Computed values

Sc2Pd3Si (#194) by r²SCAN → states at the Fermi level per eV per atom of its element (Sc 3d) 0.67, states at the Fermi level per eV per atom of its element (Pd 4d) 0.21, states at the Fermi level per eV per atom of its element (Si 3p) 0.39
Mg2Fe3Ge (#194) by r²SCAN → electrons per atom (filled shells, Fe 3d) 6.8, band centre from the Fermi level (filled shells, Fe 3d) -2.49 eV, electrons per atom (filled shells, Ge 4s) 1.6, band centre from the Fermi level (filled shells, Ge 4s) -9.21 eV, electrons per atom (filled shells, Ge 4p) 3.7, band centre from the Fermi level (filled shells, Ge 4p) -3.69 eV
ordered Hg0.5Cd0.5Te (#115), Cd vacancy (Vac_Cd) diffusion, ion charge: 2, path: the easiest by HSE06 on a learned potential's paths → migration barrier 1.13 eV
ordered CdTe0.2Se0.8 (#82) by r²SCAN → density 5.56 g/cm³, energy above competing phases 6 meV/atom, cohesive energy 2.49 eV/atom
Ca2TaN3 (Cmc21) by HSE06 → calculated band gap 4.04 eV
Si9As15Te56S20 glass by r2SCAN+rVV10 (remark: a learned potential made the glass) → density 4.642 g/cm³, Young's modulus 17.564 GPa, mean coordination 2.427, mean bond length 2.545 Å, formation energy -0.071 eV/atom
NiAu2F8 (#5) by r2SCAN+U+rVV10 → bulk over shear modulus 2.63, longitudinal sound speed 3.08 km/s, transverse sound speed 1.55 km/s, mean sound speed 1.73 km/s, Debye temperature 215 K, minimum lattice thermal conductivity 0.60 W/(m K)
CsPuVCl6 (#149) by r2SCAN+U → energy above hull 42 meV/atom, density 3.38 g/cm³
Ba2UVO6 (#166) by r2SCAN+U → mean Bader charge (Ba) 1.58 e, mean Bader charge (U) 2.72 e, mean Bader charge (V) 1.98 e, mean Bader charge (O) -1.31 e
CaSi on an AlN(0001) substrate by r²SCAN → interface energy 1.65 J/m²
AuSb2Se (#47) by r²SCAN → mean Bader basin volume (Au) 24.6 Å³, mean Bader basin volume (Sb) 23.3 Å³, mean Bader basin volume (Se) 24.2 Å³
NaCo2CrF8 (#65) by r2SCAN+U → distance to the next valence band of its spin 0.04 eV
SrPtZn2Ga (Imm2) by r²SCAN → mean Bader charge (Sr) 1.41 e, mean Bader charge (Pt) -1.20 e, mean Bader charge (Zn) -0.08 e, mean Bader charge (Ga) -0.07 e
BaAuGa2Sn (#107) by r²SCAN → colour CIELAB (L*) 79, colour CIELAB (a*) 1, colour CIELAB (b*) -1, colour CIELAB (C*) 1
rhombohedral Cs2O(0001)/trigonal Te(10-10) heterojunction by r2SCAN+rVV10 with HSE06 band edges → valence offset (film less substrate) 0.0262 eV, conduction offset (film less substrate) 1.88 eV
Fddd TiSi2(111) on Pnma GeSe(100) by r2SCAN+rVV10 → shortest distance across 2.38 Å, interface dipole 0.0463 eV
InBiO4 (#63) by HSE06 (remark: doubtful: the cell is unstable against strain in DFT) → bulk modulus 59 GPa
Y2InSe (Cmcm) by r2SCAN+rVV10 → elastic constant (C11) 94.8 GPa, elastic constant (C12) 37.3 GPa, elastic constant (C13) 70.8 GPa, elastic constant (C22) 186 GPa, elastic constant (C23) 27.8 GPa, elastic constant (C33) 112 GPa
RbLiVCl6 (#149) by r2SCAN+U+rVV10 → electron mass (in the ab plane) 16 m_e, electron mass (along c) 20 m_e
rock salt LaAs by r2SCAN+rVV10 → density 6.03 g/cm³, energy above competing phases -270 meV/atom, cohesive energy 5.48 eV/atom, states at Fermi level 0.02 per eV per atom [lab value: cohesive energy = 1039 kJ/mol (heats of formation)]
Ba2LaTaO6 (#148), Eu_La defect, 1 in 4 by r²SCAN (remark: doubtful: the cell isn't fully relaxed) → calculated widest gap near the Fermi level 3.109 eV, calculated gap between filled and empty levels 0.000 eV
Mg2ZrZn9 (R-3m) by r²SCAN → unscreened plasma energy of free electrons 3.59 eV, least unscreened plasma energy over polarisations 3.02 eV, lowest plasmon 13.20 eV, sunlight absorbed by an opaque piece 37 %, daylight through a 10 nm film 14 %, width of hyperbolic range 0.00 eV
CsInVCl6 (#149) by r2SCAN+U+rVV10 → mean electron mass 1.10 electron masses
Na3Sr2WO6 (#12) by r2SCAN+U → largest spin moment within a sphere 0.44 μB
Na2SnO3 (C2/c), at 300 K by r²SCAN → median free path (heat carriers) 28 nm, median speed (heat carriers) 3.4 km/s, median lifetime (heat carriers) 7.8 ps
Y3PdIn3Si2 (#189) by r²SCAN → mean Bader basin volume (Y) 16.5 Å³, mean Bader basin volume (Pd) 22.8 Å³, mean Bader basin volume (In) 22.8 Å³, mean Bader basin volume (Si) 27.2 Å³
SrZn2GaSi (#107) by r²SCAN → field gradient Vzz (Si) 0.87 ×10²¹ V/m², field gradient's asymmetry (Si) 0.00
InAl2As3 (Imm2) by r²SCAN → lowest optical phonon at the zone centre (negative if imaginary) 71.62 cm⁻¹, mean lattice thermal conductivity at 300 K 26.80 W/(m K), mean lattice thermal conductivity at 300 K with a single isotope of each element 26.86 W/(m K)
NbO(AsO4) (P4/n), As on Nb's site by r2SCAN with HSE06 band edges (remark: further charges may be stable) → zero phonon line (electron capture at charge +1) 3.00 eV, relaxation energy (electron capture at charge +1) 1.31 eV, mean phonon energy (electron capture at charge +1) 56 meV, lower bound on the Huang Rhys factor (electron capture at charge +1) 23.3, classical barrier to nonradiative capture (electron capture at charge +1) 0.55 eV, emission peak if radiative (electron capture at charge +1) 1.69 eV
chalcopyrite-type ZnGeP2 by r²SCAN → lattice thermal conductivity along a at 300 K by the Boltzmann equation in r2SCAN 41.56 W/(m K), lattice thermal conductivity along b at 300 K by the Boltzmann equation in r2SCAN 41.56 W/(m K), lattice thermal conductivity along c at 300 K by the Boltzmann equation in r2SCAN 41.69 W/(m K), free path beyond which half of the heat is carried at 300 K by the Boltzmann equation in r2SCAN 511.2 nm, mean lattice thermal conductivity with one isotope of each element at 300 K by the Boltzmann equation in r2SCAN 45.23 W/(m K), share of the heat-carrying phonons' scattering that is by four-phonon collisions at 300 K by the Boltzmann equation in r2SCAN 8.5 % [lab value: thermal conductivity = 35 W/(m K) (in the basal plane, 300 K), thermal conductivity = 36 W/(m K) (along c, 300 K)]
Zr4TiZn (#123) by LDA → energy of formation -0.07 eV per atom
TeSe3O8 (#40) by HSE06+D3(BJ) → calculated band gap 4.66 eV